Calculated properties

When Ta3Ge2 [#127] is calculated with r2SCAN, from the Fermi surface, the mean plasma frequency is 3.90 eV. When Mg3TaIr4 [P4/mmm] is calculated with r2SCAN, from the Fermi surface, the mean plasma frequency is 5.20 eV. We ran r2SCAN+rVV10, from the Fermi surface on In3Te2 [#166] and found that its mean plasma frequency is 4.49 eV. We ran r2SCAN, from the Fermi surface on zirconium(III) nitride (ZrN) [#194] and found that its mean plasma frequency is 2.33 eV. In the lab, ZrN (Fm-3m) shows a plasma energy of 8.08 eV (film, Drude-Lorentz fit to a published dielectric function). We ran r2SCAN, from the Fermi surface on InY3N [#221] and found that its mean plasma frequency is 3.13 eV. When Zn5Al7 [Pmm2] is calculated with r2SCAN, from the Fermi surface, the mean plasma frequency is 9.22 eV. We ran r2SCAN, from the Fermi surface on Ti3GeC2 MAX phase and found that its mean plasma frequency is 4.26 eV.